DFT results

1. Pb3(CN2)S2 in C2/m: r²SCAN+rVV10 (remark: without LO-TO splitting) top zone-centre optical mode 2061 cm-1
2. AuCaSb in F-43m, No. 216: LDA (remark: without LO-TO splitting) top zone-centre optical mode 205 cm-1
3. α-AlF3 in R-3c, -3% biaxial strain in the (0001) plane: GGA-PBEsol (remark: without LO-TO splitting) top zone-centre optical mode 686 cm-1
4. zincblende boron phosphide in F-43m, No. 216: GGA-PBE (remark: without LO-TO splitting) top zone-centre optical mode 800 cm-1; vs measured: highest zone-centre phonon = 794 cm⁻¹ (zinc blende, 300 K, Raman scattering)